Simulation summary

According to DFT (r2SCAN), orthorhombic lithium ruthenium oxide LiRu2O4 [Pnma, orthorhombic] has a total magnetic moment per atom of 0.00 μ_B/atom. According to r²SCAN+rVV10 with HSE06 band edges, a monoclinic HfSe3(001)/rhombohedral GeTe(11-20) stack has an Ec(HfSe3) - Ec(GeTe) of -0.36 eV. According to DFT (r2SCAN), tetragonal scandium iron germanide ScFe4Ge2 [P4_2/mnm, tetragonal] has a density of states at the Fermi energy of 0.62 per eV per atom. At the DFT (r2SCAN) level, orthorhombic intermetallic Sc6Mg5Sn [Cmmm, orthorhombic] shows a Sc 3d orbital occupancy per atom of 2.1, a band center ε_3d − EF of occupied Sc states of -1.05 eV, a Sn 5s orbital occupancy per atom of 1.5, a band center ε_5s − EF of occupied Sn states of -7.81 eV, a Sn 5p orbital occupancy per atom of 3.6 and a band center ε_5p − EF of occupied Sn states of -2.63 eV. According to hybrid DFT (HSE06), the neutral Rb self-interstitial (Rb_i) in rhombohedral rubidium scandium telluride RbScTe2 [R3m, rhombohedral] (28-atom cell) has a computed largest gap near EF of 1.728 eV and a computed HOMO-LUMO gap of 0.000 eV. At the hybrid DFT (HSE06) level, rhombohedral lead zinc nickel oxide Pb2ZnNiO6 [R3, rhombohedral] shows a computed smallest valence-to-conduction band separation at the same k-point of 0.85 eV. According to r²SCAN shifted to the HSE06 gap + SOC, tetragonal ordered Sn0.8Ge0.2Te [I4, tetragonal] has a computed optical absorption onset relative to Eg of 0.03 eV, a photon energy at which the direct absorption coefficient reaches 10 μm⁻¹ of 0.81 eV, an α at 589 nm (direct transitions only) of 130 per μm and an ideal PCE at 0.5 μm absorber thickness (direct transitions only) of 7.9 %. At the r²SCAN+rVV10 level, trigonal rubidium silver magnesium bromide Rb3Ag2MgBr9 [P-3m1, trigonal] shows a main component Vzz of the EFG tensor at Ag of -0.42 ×10²¹ V/m², a ηQ(Ag) of 0.00, a main component Vzz of the EFG tensor at Mg of -0.09 ×10²¹ V/m², a ηQ(Mg) of 0.00, an unsigned quadrupole coupling constant (QCC) of Mg of 0.409 MHz and a highest-frequency Mg NQR line of 0.123 MHz. At the DFT (r2SCAN) level, the H–S complex (H_i–S_As) in gallium arsenide GaAs shows a transition level (+2/0) above Ev of 0.12 eV. At the DFT (r2SCAN) level, tetragonal lanthanum cobalt nickel phosphide LaCoNiP2 [I-4m2, tetragonal] shows a volume-normalized absorption cross section of a small nanosphere in water (400–700 nm) of 20 μm²/μm³ and a volume-normalized absorption cross section of a small nanosphere in water (700–1350 nm) of 6.9 μm²/μm³. According to DFT (r2SCAN), orthorhombic intermetallic Ca2Pt5Ga4 [Fmmm, orthorhombic] has a L* value of 81, a CIELAB a* of -1, a CIELAB yellow-blue coordinate b* of 7 and a chroma (C*ab) of 7. At the r²SCAN+rVV10 level, Y3IrO6 [R-3] shows a volume of 13.2 A^3/atom. According to r²SCAN+rVV10, rhombohedral CaH12O12P6Sn [R-3, rhombohedral] has an average Bader charge of Ca of 1.69 e, an average Bader charge of Sn of 2.69 e, an average Bader charge of H of -0.56 e, an average Bader charge of P of 3.43 e and an average Bader charge of O of -1.52 e. According to DFT (r2SCAN), CaCu2AgAs2 [P-3m1] (remark: metallic, and in good metals electrons carry most of the heat) has a B/G of 3.36, a compressional wave velocity of 4.02 km s⁻¹, a S-wave velocity VS of 1.85 km s⁻¹, an average speed of sound of 2.09 km s⁻¹, a Debye temperature TD of 236 K and a minimum lattice contribution to the thermal conductivity of 0.62 W m-1 K-1. At the DFT (PBEsol) level, orthorhombic platinum lead antimonide Pt2PbSb(001) [Pmmn, orthorhombic] shows a surface energy of 0.64 J/m2. According to v2-sregTM, tetragonal OSeZn2 [I-42d, tetragonal] has a hole effective mass mh* harmonically averaged over directions of 0.358 mₑ. At the r²SCAN + SOC level, valence-band holes in orthorhombic GaLaO3 shows a max. power factor/τ (T = 300 K) of 45 ×10¹⁰ W/(m K² s), a max. power factor/τ (T = 600 K) of 59 ×10¹⁰ W/(m K² s) and a max. power factor/τ (T = 900 K) of 61 ×10¹⁰ W/(m K² s). According to DFT (r2SCAN), Fe6Sn23 [Fm-3m] has a density of states at the Fermi energy of 0.55 per eV per atom. According to r²SCAN+rVV10 and r²SCAN, triclinic AsIn3Te4Zn [P1, triclinic] has a Frohlich constant for electrons of 0.206, an electron polaron binding energy Ep of 4.4 meV, a m*_pol (electron) of 0.10 mₑ, a hole Fröhlich coupling constant of 0.424, a stabilisation energy of the hole polaron of 9.0 meV and a mean longitudinal optical phonon energy of 21 meV. At the DFT (r2SCAN) level, MgPt6Al8 [R-3] shows a reflectance trough wavelength of 570 nm and a reflectivity at the bottom of the spectral dip of 38 %. At the DFT (r2SCAN) level, orthorhombic hafnium cobalt arsenide Hf7Co2As2 [Imm2, orthorhombic] shows a (ρλ)_max (worst transport axis) of 89.0 ×10⁻¹⁶ Ω m². At the DFT (r2SCAN) level, orthorhombic intermetallic La2NiAg3 [Pmm2, orthorhombic] shows a reflectance trough wavelength of 560 nm and a reflectivity at the bottom of the spectral dip of 51 %. According to r²SCAN+rVV10, monoclinic cadmium iodide CdI3 [C2, monoclinic] has a first-order pressure coefficient of the electronic gap of -140 meV/GPa, a computed bandgap volume deformation potential αV of 1.33 eV, a computed aV (lowest direct gap) of 2.40 eV and a K of 9.5 GPa. According to r²SCAN+rVV10 shifted to the HSE06 gap, Cs2Sn2Se2S [C2/m] has a refractive index n (λ → ∞) of 2.82, a high-frequency dielectric constant of 7.94, a real refractive index (589 nm) of 3.18, an optical anisotropy Δn in the long-wavelength limit of 0.394, a birefringence at a wavelength of 589 nm of 0.997 and a photon energy at which the direct absorption coefficient reaches 1 μm⁻¹ of 1.08 eV. At the DFT (r2SCAN) level, α-B3LaO6 shows an average Bader charge of La of 2.30 e, an average Bader charge of B of 2.44 e and an average Bader charge of O of -1.60 e. According to SevenNet-l3i5 (machine-learned potential), rhombohedral B2BaGa2O7 [R32, rhombohedral] has a volume of 16.1 A^3/atom. When B2BaGa2O7 (Cmcm) is measured, the volume is 12.36 Å³/atom (diffraction). At the DFT (PBEsol) level, orthorhombic intermetallic MnPt2Al [Cmmm, orthorhombic] (+1% biaxial strain in the (010) plane) (remark: not the ground state) shows a volume of 14.3 A^3/atom. At the r²SCAN+rVV10 level, C18H32CdN6O8 [C2] shows a single-crystal elastic constant C11 of 19.1 GPa, a single-crystal elastic constant C12 of 7.9 GPa, a single-crystal elastic constant C13 of 10.5 GPa, a single-crystal elastic constant C22 of 24.5 GPa, a single-crystal elastic constant C23 of 11.0 GPa and a single-crystal elastic constant C33 of 25.9 GPa. At the DFT (r2SCAN) level, monoclinic HgInK3S3Te(110) [P2_1/c, monoclinic] shows a surface energy of 0.21 J/m2. According to DFT (r2SCAN), Rb4TiO4 [P-1] has an E_f of -2.21 eV per atom. At the hybrid DFT (HSE06) level, the S self-interstitial (S_i) in rhombohedral ordered SrSe0.75S0.25 [R-3m, rhombohedral] (remark: further charges may be stable) shows a transition level (0/-2) above Ev of 2.79 eV and a transition level (0/-2) below Ec of 0.30 eV. At the an estimate of Ce³⁺'s light (r²SCAN+U ΔSCF and a learned potential's force constants) level, olivine-type Ca2S4Si (site: Ca1) shows an estimated Stokes shift of the Ce³⁺ emission of 0.30 eV and an est. emission FWHM per band (Ce³⁺ doublet, 300 K) of 215 meV.